First-principles data

We ran HSE06 on Cs3Bi2Cu3O6 (R-3m) and found that its magnetic moment is 0.00 Bohr magnetons per atom. We ran r2SCAN+rVV10 on NaBiTeSe (R3m) and found that its magnetic moment is 0.00 Bohr magnetons per atom. We ran r2SCAN on monoclinic Eu₂UO₅ (C2/c, #15) and found that its magnetic moment is 1.75 Bohr magnetons per atom. We ran r2SCAN+U+rVV10 on cubic K₂NaVBr₆ (Fm3̄m, #225) and found that its magnetic moment is 0.00 Bohr magnetons per atom. We ran HSE06 on hexagonal La₂O₂S and found that its magnetic moment is 0.00 Bohr magnetons per atom. We ran rSCAN on trigonal ordered VSe₀.₂₅Te₁.₇₅ (P3m1, #156) and found that its magnetic moment is 0.33 Bohr magnetons per atom. We ran r2SCAN on tetragonal CrRh₁₂Pt₃ (P4/mmm, #123) and found that its magnetic moment is 0.00 Bohr magnetons per atom. We ran r2SCAN on K2UF6 (P-62m) and found that its magnetic moment is 0.22 Bohr magnetons per atom. We ran PBEsol on Hg2CuTi-type Mn₂CoGe ((001) in-plane biaxial strain of -0.75%) (remark: doubtful) and found that its magnetic moment is 0.75 Bohr magnetons per atom. Measurements on unstrained Mn2CoGe (F-43m) find a saturation moment per atom of 0.7475 μB (polycrystal, 5 K, SQUID). When tetragonal Fe₅Mn₃ (I4/mmm, #139) is calculated with MS-B86bl, the magnetic moment is 1.66 Bohr magnetons per atom. When orthorhombic Ba₂Sn (Pnma, #62) is calculated with r2SCAN+rVV10, the magnetic moment is 0.00 Bohr magnetons per atom. We ran r2SCAN on Y5Ga2As (I4/mcm) and found that its magnetic moment is 0.04 Bohr magnetons per atom. We ran r2SCAN on rhombohedral Sc₂Mg₃Co₃ (R3̄m, #166) (remark: the magnetic order is undecided) and found that its magnetic moment is 0.42 Bohr magnetons per atom. We ran r2SCAN+U+rVV10 on triclinic BiTiSiO₅ (P1, #1) and found that its magnetic moment is 0.00 Bohr magnetons per atom. When tetragonal Y₂MnPd₃Si₄ (P4̄m2, #115) is calculated with r2SCAN, the magnetic moment is 0.00 Bohr magnetons per atom. We ran r2SCAN on orthorhombic Sc₂Co₅P₃ (Cmc2₁, #36) and found that its magnetic moment is 0.29 Bohr magnetons per atom. When cubic CuIn₄ (Im3̄m, #229) is calculated with r2SCAN+rVV10, the magnetic moment is 0.00 Bohr magnetons per atom. We ran r2SCAN on orthorhombic VCo₃Be₂ (Cmmm, #65) and found that its magnetic moment is 0.00 Bohr magnetons per atom. When Ca3Cd2As2Se2 (R-3m) is calculated with r2SCAN, the magnetic moment is 0.00 Bohr magnetons per atom. We ran r2SCAN+rVV10 on 6R-TaS₂ (remark: the magnetic order is undecided) and found that its magnetic moment is 0.00 Bohr magnetons per atom. We ran r2SCAN+U on monoclinic LuFe₂O₄ (Pm, #6) and found that its magnetic moment is 0.00 Bohr magnetons per atom. In experiments on LuFe2O4 (charge-ordered layered rhombohedral-derived, R-3m), the saturation moment per atom is 0.4143 μB (magnetisation). When orthorhombic Pt₂CoSi (Fmmm, #69) is calculated with v2-sregTM, the magnetic moment is 0.36 Bohr magnetons per atom. When rhombohedral MgHf(SO₄)₃ (R3c, #161) is calculated with r2SCAN, the magnetic moment is 0.00 Bohr magnetons per atom. When rhombohedral Cs₂Na₂Se (R3̄m, #166) is calculated with PBEsol, the magnetic moment is 0.00 Bohr magnetons per atom. When LuVO₃ perovskite is calculated with r2SCAN+U, the magnetic moment is 0.40 Bohr magnetons per atom. We ran r2SCAN+U+rVV10 on rhombohedral Tl₃MnIn₃I₈ (R3̄m, #166) and found that its magnetic moment is 0.00 Bohr magnetons per atom. We ran r2SCAN+rVV10 on rhombohedral CaLa₂GeO₆ (R3̄, #148) and found that its magnetic moment is 0.00 Bohr magnetons per atom. We ran r2SCAN+rVV10 on cubic NaBiS₂ (Fd3̄m, #227) and found that its magnetic moment is 0.00 Bohr magnetons per atom. When WSb2Se5 (P3) is calculated with r2SCAN+rVV10, the magnetic moment is 0.00 Bohr magnetons per atom. We ran r2SCAN+U on trigonal AlCrWO₆ (P3̄1c, #163) and found that its magnetic moment is 0.00 Bohr magnetons per atom. We ran r2SCAN on CdBe2Te3 (Cc) and found that its magnetic moment is 0.00 Bohr magnetons per atom. When monoclinic MnInCl₃ (C2/m, #12) is calculated with r2SCAN+U+rVV10, the magnetic moment is 0.00 Bohr magnetons per atom.